r2SCAN run on monoclinic Mo6Fe3NiN2 (P21, No. 4) finished: Vzz(Ni) = 0.21 ×10²¹ V/m², η of the EFG at Ni = 0.91, Ni quadrupolar coupling constant CQ (absolute value) = 0.833 MHz, highest ν_NQR(Ni) = 0.471 MHz
r2SCAN run on orthorhombic Ca3P4 (Fdd2, No. 43), at T = 300 K finished: phonon thermal conductivity along the a axis = 3.6 W/m·K, κ_lat (b axis) = 3.2 W/m·K, LTC along the c-axis = 3.7 W/m·K
r²SCAN+U run on Mn2GeO4 (Pnma) finished: mass density = 4.78 g/cc, signed distance to the hull of all other phases (positive above) = -23 meV/atom [experiment: density = 4.79 g/cm³ (α, olivine type, X-ray density)]
r2SCAN run on Ba3Si5 (Cmcm) finished: volume-normalised absorption cross-section of a small spherical particle in water over 400–700 nm = 13 μm²/μm³, volume-normalised absorption cross-section of a small spherical particle in water over 700–1350 nm = 7.4 μm²/μm³
r2SCAN run on tetragonal Zr2CrIn (P4/mmm, No. 123) finished: Curie temperature TC = 418 K, mean-field transition temperature TMF = 565 K, asymptotic Curie temperature = 565 K
r2SCAN run on BiAlGeO5 (Pbam) finished: convex hull distance ΔE_hull = 13 meV/atom, atomisation energy per atom = 5.14 eV per atom, mass density = 7.19 g/cc, formation energy E_f calculated with spin–orbit coupling (SOC) = -2.080 eV per atom
r2SCAN run on monoclinic Sn3GeO5 (P21, No. 4) (remark: signs depend on the cell's orientation) finished: e34 = -0.69 C m⁻², e36 = 0.17 C m⁻²
r2SCAN run on tetragonal MgFeGe4 (I4/mcm, No. 140) (remark: metallic, and in good metals electrons carry most of the heat) finished: Pugh's ductility index (B/G) = 1.02, longitudinal sound velocity = 4.79 km s⁻¹, shear-wave speed cs = 3.13 km s⁻¹, Debye sound velocity vD = 3.43 km s⁻¹, Debye temperature = 401 K, κ_min = 0.95 W/m·K
vdW-DF-cx run on monoclinic KTiO3 (C2/m, No. 12) finished: ΔEf = -2.58 eV per atom
r2SCAN run on pyrochlore Hg2Nb2O7 finished: Pugh's ductility index (B/G) = 2.24, longitudinal sound velocity = 5.76 km s⁻¹, shear-wave speed cs = 3.05 km s⁻¹, Debye sound velocity vD = 3.40 km s⁻¹, Debye temperature = 430 K, κ_min = 1.2 W/m·K
r2SCAN run on MgPt3Al4 (R-3m) finished: magnetization M = 0.00 μB per atom
PET-OMat-S (machine-learned potential) run on tetragonal HgWO4 (I41/a, No. 88) finished: elastic stiffness constant C11 = 106.9 GPa, elastic stiffness constant C12 = 75.39 GPa, elastic stiffness constant C13 = 73.33 GPa, elastic stiffness constant C33 = 97.40 GPa, elastic stiffness constant C44 = -3.34 GPa
BEEF-vdW run on MnP-type IrSi finished: ΔEf = -0.66 eV per atom [experiment: formation enthalpy = -129 kJ/mol]
r2SCAN run on tetragonal LiTlS2 (I-42d, No. 122) finished: VB1–VB2 splitting = 0.00 eV
r2SCAN run on trigonal MgHg5Se4Te2 (P3m1, No. 156), (0001) biaxial strain, ε = -1% finished: ε⊥ (normal to the (0001) plane) = 0.857 %
HSE06 + spin-orbit coupling run on monoclinic AuAlTe (C2/m, No. 12), conduction-band electrons finished: Seebeck coefficient α for a doping density of 1e+18/cm³ at 600 K = -15 uV/K, Seebeck coefficient α for a doping density of 1e+19/cm³ at 600 K = -16 uV/K, Seebeck coefficient α for a doping density of 1e+20/cm³ at 600 K = -23 uV/K, Seebeck coefficient α for a doping density of 1e+21/cm³ at 600 K = -50 uV/K
PBEsol run on tetragonal MgZrRh (P4/nmm, No. 129), Pb substitutional on Mg (PbMg), 1/18 substitution finished: N(E) within ~0.4 eV of EF = 0.587 states/eV per atom
r2SCAN run on orthorhombic Sr2NiSi3 (Pmm2, No. 25) finished: Sr 4d partial density of states at the Fermi level per eV per Sr atom = 0.30, Ni 3d partial density of states at the Fermi level per eV per Ni atom = 0.51, Si 3p partial density of states at the Fermi level per eV per Si atom = 0.27
r2SCAN run on triclinic Sr4Pt9Al24 (P-1, No. 2) finished: worst-axis ρ0λ = 83.4 ×10⁻¹⁶ Ω m²
r²SCAN+rVV10 run on tetragonal BaPdZnSb2 (P4/nmm, No. 129), Mössbauer signal from 121Sb nuclei finished: average Mössbauer isomer shift (IS) referenced to InSb = 0.32 mm/s
r2SCAN run on cubic Ga2O3 (Ia-3, No. 206) finished: ΔEf = -2.05 eV per atom [experiment: Ga2O3 (C2/m): formation enthalpy = -259.9 kcal/mol (298 K)]
r2SCAN run on YZr2As3 (Immm) finished: Y 4d partial density of states at the Fermi level per eV per Y atom = 0.29, Zr 4d partial density of states at the Fermi level per eV per Zr atom = 0.75, As 4s partial density of states at the Fermi level per eV per As atom = 0.006, As 4p partial density of states at the Fermi level per eV per As atom = 0.11
r²SCAN+rVV10 run on amorphous Ta71Si24Al5 oxide (remark: a learned potential made the glass; this method failed its lab check; its conductivities tend to be low) finished: Allen–Feldman (AF) thermal conductivity at T = 300 K = 0.584 W/m·K, thermal diffusivity coefficient at 300 K = 0.293 mm²/s
HSE06 run on HfAu4Cd (C2/m) finished: N(E) within ~0.2 eV of EF = 0.272 states/eV per atom
r²SCAN with HSE06 band edges run on monoclinic Zn2Ge2As3P (C2, No. 5), O substitutional on As (OAs), Wyck. 2a, frac. coords. 0 0.74 0 (remark: further charges may be stable) finished: transition level ε(+/-) measured from the VBM = 0.57 eV, transition level ε(+/-) measured down from the CBM = 0.78 eV
r²SCAN shifted to the HSE06 gap run on hexagonal Cs3Ir2H9 (P63/mmc, No. 194) finished: refractive index in the long-wavelength limit = 1.81, high-frequency dielectric constant ε∞ = 3.27, 589 nm refractive index = 1.86, optical anisotropy Δn in the long-wavelength limit = 0.142, 589 nm birefringence = 0.160, νd = 23
mBEEF run on orthorhombic RbLi2F3 (Immm, No. 71), (1 0 0)-oriented surface, 5.8-Å-thick slab finished: surface EA = 1.01 eV
r2SCAN run on orthorhombic LaRhIr (Imma, No. 74) finished: resistivity at 300 K with current parallel to a = 36 uOhm cm, ρb(300 K) = 38 uOhm cm, resistivity ρc at T = 300 K = 40 uOhm cm
r²SCAN+rVV10 run on monoclinic C4H5LiO6 (P21, No. 4) finished: ΔEf = -1.02 eV per atom
HSE06+D3 run on tetragonal NaAlTe2 (I-42d, No. 122) finished: calculated smallest valence-to-conduction band separation at the same k-point = 3.15 eV, mass density = 4.12 g/cc, signed distance to the hull of all other phases (positive above) = 49 meV/atom
r²SCAN + spin-orbit coupling run on rhombohedral MoS2 finished: valence-band spin splitting = 0.00 meV, spin splitting ΔCB = 54 meV
r2SCAN run on orthorhombic LaFe2In (Pmma, No. 51) finished: d ln μ/d ln V of the magnetic moment μ = 0.60, bulk modulus B = 66.1 GPa